spinel Sc$_{2}$CdSe$_{4}$, $\mathrm{V_{Sc}}$ center, optimal growth conditions for forming the defect by r2SCAN+rVV10 with HSE06 band edges (remark: further charges may be stable) -> defect formation enthalpy with the Fermi energy at midgap 2.73 eV
RuNi$_{2}$Mo (#123) by PBEsol -> ΔE$_{f}$ 0.09 eV/atom
FeMn$_{2}$B$_{2}$ (#127) by PBEsol -> 300 K current-weighted mean free path of conduction electrons 3.2 nm, spin polarisation of the current towards the majority spin -2 %
SnInFe$_{6}$ (#187) by r2SCAN -> atomic volume 14.1 Å^3/atom
BaTi5O11 (P21/c), holes by r2SCAN + SOC -> Seebeck coefficient at 300 K and a carrier concentration of 1e+18 cm⁻³ 640 μV K⁻¹, Seebeck coefficient at 300 K and a carrier concentration of 1e+19 cm⁻³ 442 μV K⁻¹, Seebeck coefficient at 300 K and a carrier concentration of 1e+20 cm⁻³ 250 μV K⁻¹
amorphous TeO (atomic ratio Te:O = 33.3:66.7), $\mathrm{S_{O}}$ center by HSE06 (remark: this method missed its lab check; a learned potential made the glass) -> standard deviation of the site distribution of vertical levels for the +1 to 0 transition, referenced to the valence band top 0.10 eV, standard deviation of the site distribution of vertical levels for the -1 to 0 transition, referenced to the valence band top 0.45 eV
HgBeTe2 (Cm, No. 8) by r2SCAN and r2SCAN+rVV10 (remark: signs depend on the cell's orientation) -> ionic contribution to the electro-optic coefficient r$_{42}$ 5.50 pm/V, ionic contribution to the electro-optic coefficient r$_{11}$ -2.64 pm/V, ionic contribution to the electro-optic coefficient r$_{31}$ 1.74 pm/V, ionic contribution to the electro-optic coefficient r$_{62}$ 1.56 pm/V, ionic contribution to the electro-optic coefficient r$_{23}$ 0.14 pm/V, ionic contribution to the electro-optic coefficient r$_{21}$ 1.16 pm/V
MnAg7 (Fm-3m) by r2SCAN -> logarithmic derivative of the magnetic moment with respect to volume 0.24, B 101 GPa
InCu$_{2}$Gd, (110)-oriented slab, thickness ≈ 9 Å, Hf substituted for the outermost Gd by HSE06 -> electronic DOS in a window of about ±0.2 eV centered on the Fermi energy 0.447 states/eV per atom, DOS spin polarization near E$_{F}$ 9.46 %, largest local magnetic moment (spin contribution) 7.142 Bohr magnetons
Au$_{2}$Y$_{3}$Ge$_{4}$ (#12) by r2SCAN -> unscreened Drude plasma frequency ħω_p 3.18 eV, smallest principal Drude plasma energy ħω_p 2.72 eV, lowest plasmon frequency 14.66 eV, solar absorptivity of the opaque material 48 %, daylight transmission at 10 nm thickness 27 %, spectral width of the indefinite-permittivity range 0.00 eV
CuScOTe (P4/nmm) by r2SCAN shifted to the HSE06 gap -> long-wavelength refractive index 3.07, clamped-ion dielectric permittivity ε(∞) 9.45, refractive index at 589 nm 3.64, long-wavelength refractive-index anisotropy 0.006, refractive-index anisotropy at 589 nm 0.153, photon energy at which the direct absorption coefficient reaches 1 μm⁻¹ 2.11 eV
La2RuRh3As4 (P-4m2), 99Ru Mössbauer spectrum by r2SCAN -> Ru isomer shift relative to Ru metal -0.61 mm/s, Ru Mössbauer quadrupole coupling constant e²qQ -0.44 mm/s, V$_{zz}$ at the Ru nucleus -5.64 ×10²¹ V/m², η$_{Q}$(Ru) 0.00
CeAgRbF$_{6}$ (#149) by r2SCAN -> density-of-states mass of conduction electrons 49 m_e, conduction-band effective DOS at 300 K 8.6e+21 cm⁻³, gap to the next-higher conduction band 0.24 eV, DOS effective mass m*$_{DOS}$ (holes) 45 m_e, effective density of states in the valence band at 300 K 7.6e+21 cm⁻³, ΔE(VB1–VB2) 0.00 eV
ErLi$_{3}$Sb$_{2}$ (#164) by HSE06 (remark: 4f levels left out) -> calculated energy band gap 0.16 eV
KCuO$_{2}$ (010) [Cmcm]/Bi$_{2}$O$_{2}$Se (112) [I4/mmm] heterojunction by r2SCAN+rVV10 with HSE06 band edges -> band offset VBM(KCuO$_{2}$) − VBM(Bi$_{2}$O$_{2}$Se) -1.31 eV, band offset CBM(KCuO$_{2}$) − CBM(Bi$_{2}$O$_{2}$Se) 0.680 eV
RbKNa2SeS (Imm2) by PBEsol -> static dielectric constant κ 9.6
Zn$_{4}$PtRhSi$_{2}$ (#187) by r2SCAN -> unscreened Drude plasma frequency ħω_p 5.34 eV, smallest principal Drude plasma energy ħω_p 1.97 eV, lowest plasmon frequency 17.60 eV, solar absorptivity of the opaque material 48 %, daylight transmission at 10 nm thickness 28 %, spectral width of the indefinite-permittivity range 0.33 eV
Fm-3m Al(100) on P212121 BeO2H2(001) by r2SCAN+rVV10 (remark: this method failed a lab check: work of separation) -> work of separation (WoS) 0.274 J/m^2
B2 RuAl (Pm-3m), -3.6% uniaxial strain along [001] by PBEsol -> calculated energy band gap 0.00 eV [experimental value: unstrained RuAl (Pm-3m): band gap = 0 eV (metallic, no gap)]
CdGaIO6 (P-31c) by r2SCAN -> O quadrupolar coupling magnitude 8.45 MHz, highest nuclear quadrupole resonance frequency of oxygen 2.37 MHz
RuMg$_{2}$Sc (#99) by r2SCAN -> average interband ε₂ between 800 and 2500 nm 35
(110) Bi$_{2}$MgSr$_{2}$ surface (#36), 14.1 Å thick layer by HISS -> calculated minimum direct band gap 0.995 eV
SnTl$_{2}$Ce (#123) by r2SCAN -> unscreened Drude plasma frequency ħω_p 4.94 eV, smallest principal Drude plasma energy ħω_p 4.69 eV, lowest plasmon frequency 11.45 eV, −ε′/ε″ (633 nm) 0.70, solar absorptivity of the opaque material 29 %, daylight transmission at 10 nm thickness 22 %
Ba2MnHfTe5 (Cmc2_1, No. 36) by r2SCAN+rVV10 -> Hf quadrupolar coupling magnitude 1358 MHz, highest nuclear quadrupole resonance frequency of hafnium 290 MHz
PdYGe$_{3}$ (#10) by r2SCAN -> Y-4d N(E$_{F}$) per eV per Y atom 0.44, Pd-4d N(E$_{F}$) per eV per Pd atom 0.14, Ge-4s N(E$_{F}$) per eV per Ge atom 0.035, Ge-4p N(E$_{F}$) per eV per Ge atom 0.18
LiLaC$_{2}$O$_{6}$ (#15) by r2SCAN -> rms vibrational amplitude of Li in the a direction at 298 K 0.121 Å, rms displacement of Li along the b axis at 298 K 0.117 Å, √⟨u_c²⟩ of Li at 298 K 0.110 Å, rms vibrational amplitude of La in the a direction at 298 K 0.072 Å, rms displacement of La along the b axis at 298 K 0.076 Å, √⟨u_c²⟩ of La at 298 K 0.084 Å
Ni$_{3}$Ba$_{2}$Si$_{5}$ (#72) by r2SCAN -> Ba-5d N(E$_{F}$) per eV per Ba atom 0.31, Ni-3d N(E$_{F}$) per eV per Ni atom 0.46, Si-3p N(E$_{F}$) per eV per Si atom 0.31
Tl$_{2}$O$_{3}$ (#167) by r2SCAN -> ΔE$_{f}$ -0.76 eV/atom [experimental value: Tl2O3 (Ia-3): formation enthalpy = -395 kJ/mol]
C$_{10}$H$_{6}$F$_{6}$N$_{2}$O$_{2}$ (#2) by G0W0+BSE -> lowest direct exciton binding energy 1.853 eV, lowest optically allowed excitonic transition energy 4.390 eV, refractive index at λ = 589 nm from the Bethe–Salpeter equation 1.688
TiWP (P-62m) by r2SCAN -> calculated E$_{g}$ (with SOC) 0.00 eV
PdLaBaSe$_{3}$ (#63) by r2SCAN+rVV10 -> Ba-5d N(E$_{F}$) per eV per Ba atom 0.12, La-5d N(E$_{F}$) per eV per La atom 0.23, La-4f N(E$_{F}$) per eV per La atom 0.11, Pd-4d N(E$_{F}$) per eV per Pd atom 1.68, Se-4p N(E$_{F}$) per eV per Se atom 0.71
SnLi$_{2}$Se$_{3}$ (#9) by AMSET without the carriers' screening of phonons (r2SCAN's bands fitted to HSE06's, with spin-orbit coupling) -> AMSET carrier mobility at an n-type doping level of 10¹⁹ cm⁻³ and T = 600 K 17 cm²/Vs